According to DFT-r2SCAN, orthorhombic Al4ZnBePtIr5 (Imm2) has a modulus of elasticity in shear of 125 GPa and a Young's modulus (Y) of 321 GPa. At the DFT-r2SCAN level, orthorhombic InZnAgSe3 (C222_1) shows a modulus of elasticity in shear of 18 GPa and a Young's modulus (Y) of 48 GPa. According to DFT-r2SCAN, orthorhombic BeMgH4 (Cmcm) has a modulus of elasticity in shear of 31 GPa and a Young's modulus (Y) of 72 GPa. At the DFT-r2SCAN level, EuB4O7 (Pmn21) shows a modulus of elasticity in shear of 131 GPa, a Young's modulus (Y) of 309 GPa, a negative ratio of transverse to axial strain of 0.18, a crystal density of 5.07 g/cm3, a bulk modulus B of 163 GPa and a universal elastic anisotropy (A_U) of 0.05. According to r2SCAN+rVV10, TlTbSe2 (R-3m) has a modulus of elasticity in shear of 27.0 GPa, a Young's modulus (Y) of 67.8 GPa, a negative ratio of transverse to axial strain of 0.26, a crystal density of 7.56 g/cm3, a bulk modulus B of 46.2 GPa and a universal elastic anisotropy (A_U) of 0.82. As measured, TlTbSe2 (monoclinic) has a density of 7.22 g/cm³ (X-ray). At the DFT-r2SCAN level, tetragonal MoLaPO (P4/nmm) shows a modulus of elasticity in shear of 45.0 GPa, a Young's modulus (Y) of 119 GPa, a negative ratio of transverse to axial strain of 0.32, a crystal density of 6.49 g/cm3, a bulk modulus B of 111 GPa and a universal elastic anisotropy (A_U) of 1.3. At the DFT-r2SCAN level, tetragonal CoFeMn14 (P4/mmm) shows a modulus of elasticity in shear of 57.4 GPa, a Young's modulus (Y) of 136 GPa, a negative ratio of transverse to axial strain of 0.18, a crystal density of 6.67 g/cm3, a bulk modulus B of 71.1 GPa and a universal elastic anisotropy (A_U) of 2.2. According to r2SCAN+rVV10, hexagonal Ca6SiBi2 (P-62m) has a modulus of elasticity in shear of 25.3 GPa, a Young's modulus (Y) of 62.0 GPa, a negative ratio of transverse to axial strain of 0.22, a crystal density of 4.12 g/cm3, a bulk modulus B of 37.5 GPa and a universal elastic anisotropy (A_U) of 0.16. According to DFT-r2SCAN, CaRuPtSi2 (I-4m2) has a modulus of elasticity in shear of 89.7 GPa, a Young's modulus (Y) of 221 GPa, a negative ratio of transverse to axial strain of 0.23, a crystal density of 7.73 g/cm3, a bulk modulus B of 136 GPa and a universal elastic anisotropy (A_U) of 0.23. According to DFT-r2SCAN, tetragonal Sc2BiO2 (I4/mmm) has a modulus of elasticity in shear of 35.6 GPa, a Young's modulus (Y) of 93.7 GPa, a negative ratio of transverse to axial strain of 0.32, a crystal density of 6.42 g/cm3, a bulk modulus B of 83.2 GPa and a universal elastic anisotropy (A_U) of 2.4. At the DFT-r2SCAN level, monoclinic Zn11NiMg (C2/m) shows a modulus of elasticity in shear of 20.5 GPa, a Young's modulus (Y) of 57.3 GPa, a negative ratio of transverse to axial strain of 0.40, a crystal density of 7.09 g/cm3, a bulk modulus B of 93.2 GPa and a universal elastic anisotropy (A_U) of 4.0. At the DFT-r2SCAN level, orthorhombic YLaTe3 (Cmcm) shows a modulus of elasticity in shear of 19 GPa and a Young's modulus (Y) of 52 GPa. According to DFT-r2SCAN, VNi12Ge3 (P4/mmm) has a modulus of elasticity in shear of 102 GPa and a Young's modulus (Y) of 265 GPa. According to r2SCAN+U+rVV10, cubic potassium hexachloromanganate(II) (K4MnCl6) (Im-3m) has a modulus of elasticity in shear of 10.3 GPa, a Young's modulus (Y) of 25.2 GPa, a negative ratio of transverse to axial strain of 0.23, a crystal density of 2.07 g/cm3, a bulk modulus B of 15.5 GPa and a universal elastic anisotropy (A_U) of 0.08. Measurements on K4MnCl6 (chloromanganokalite, R-3c) find a density of 2.31 g/cm³. According to DFT-r2SCAN, FeIr4Al2B (Amm2) has a modulus of elasticity in shear of 100 GPa and a Young's modulus (Y) of 267 GPa. According to r2SCAN+rVV10, monoclinic Zr2Se3 (C2/m) has a modulus of elasticity in shear of 44 GPa and a Young's modulus (Y) of 110 GPa. According to r2SCAN+rVV10, orthorhombic Be5MgAs2Se3 (Imm2) has a modulus of elasticity in shear of 44 GPa and a Young's modulus (Y) of 111 GPa. At the r2SCAN+U level, monoclinic PbCo2H3P3O9 (Cm) shows a modulus of elasticity in shear of 33.3 GPa, a Young's modulus (Y) of 87.7 GPa, a negative ratio of transverse to axial strain of 0.31, a crystal density of 4.50 g/cm3, a bulk modulus B of 69.0 GPa and a universal elastic anisotropy (A_U) of 2.3. At the DFT-r2SCAN level, tetragonal Ga3CuRh4La2 (P-4m2) shows a modulus of elasticity in shear of 26.3 GPa, a Young's modulus (Y) of 73.8 GPa, a negative ratio of transverse to axial strain of 0.40, a crystal density of 8.63 g/cm3, a bulk modulus B of 126 GPa and a universal elastic anisotropy (A_U) of 0.48. At the DFT-r2SCAN level, MoPdSi (Pnma) shows a modulus of elasticity in shear of 78 GPa and a Young's modulus (Y) of 210 GPa. At the DFT-r2SCAN level, Sr2AuSb (Fm-3m) shows a modulus of elasticity in shear of 24 GPa and a Young's modulus (Y) of 60 GPa. At the r2SCAN+rVV10 level, cubic Al4As3P (P-43m) shows a modulus of elasticity in shear of 46 GPa and a Young's modulus (Y) of 116 GPa. At the DFT-r2SCAN level, hexagonal Ga2Co3Ho (P6/mmm) shows a modulus of elasticity in shear of 61.2 GPa, a Young's modulus (Y) of 160 GPa, a negative ratio of transverse to axial strain of 0.30, a crystal density of 9.11 g/cm3, a bulk modulus B of 135 GPa and a universal elastic anisotropy (A_U) of 0.05. At the DFT-r2SCAN level, CuIn7Ga8Al16O48 (C2) shows a modulus of elasticity in shear of 64 GPa and a Young's modulus (Y) of 164 GPa. At the DFT-r2SCAN level, Zr2TaC2 (C2/c) shows a modulus of elasticity in shear of 130 GPa and a Young's modulus (Y) of 318 GPa. According to DFT-r2SCAN, trigonal Al2Au2MgY (P-3m1) has a modulus of elasticity in shear of 43.5 GPa, a Young's modulus (Y) of 113 GPa, a negative ratio of transverse to axial strain of 0.30, a crystal density of 8.01 g/cm3, a bulk modulus B of 88.0 GPa and a universal elastic anisotropy (A_U) of 0.40. At the DFT-r2SCAN level, tetragonal LaBaB12 (P4/mmm) shows a modulus of elasticity in shear of 143 GPa, a Young's modulus (Y) of 333 GPa, a negative ratio of transverse to axial strain of 0.17, a crystal density of 4.53 g/cm3, a bulk modulus B of 166 GPa and a universal elastic anisotropy (A_U) of 0.56. At the DFT-r2SCAN level, cubic SnHfSrBaO6 (F-43m) shows a modulus of elasticity in shear of 103 GPa, a Young's modulus (Y) of 257 GPa, a negative ratio of transverse to axial strain of 0.25, a crystal density of 7.33 g/cm3, a bulk modulus B of 169 GPa and a universal elastic anisotropy (A_U) of 0.04. According to r2SCAN+U+rVV10, Mn2IBrCl2 (R3m) has a modulus of elasticity in shear of 12.1 GPa, a Young's modulus (Y) of 30.8 GPa, a negative ratio of transverse to axial strain of 0.27, a crystal density of 4.04 g/cm3, a bulk modulus B of 19.7 GPa and a universal elastic anisotropy (A_U) of 2.4. According to r2SCAN+U, monoclinic mercury tungstate (HgWO4) (C2/c) has a modulus of elasticity in shear of 36 GPa and a Young's modulus (Y) of 95 GPa. At the r2SCAN+rVV10 level, orthorhombic tin monosulfide (SnS) (Cmc2_1) shows a modulus of elasticity in shear of 20.9 GPa, a Young's modulus (Y) of 50.7 GPa, a negative ratio of transverse to axial strain of 0.21, a crystal density of 5.07 g/cm3, a bulk modulus B of 26.5 GPa and a universal elastic anisotropy (A_U) of 1.4. In experiments on SnS (Pnma), the shear modulus is 14.5 GPa (ultrasonic pulse echo), the Young's modulus is 39.6 GPa (ultrasonic pulse echo), the Poisson's ratio is 0.37 (ultrasonic pulse echo) and the bulk modulus is 36.6 GPa (synchrotron powder XRD under pressure). In experiments on SnS (herzenbergite, Pnma), the density is 5.197 g/cm³ (calculated from cell, X-ray). According to DFT-r2SCAN, monoclinic Co13Fe4Sm2 (C2/m) has a modulus of elasticity in shear of 53 GPa and a Young's modulus (Y) of 143 GPa.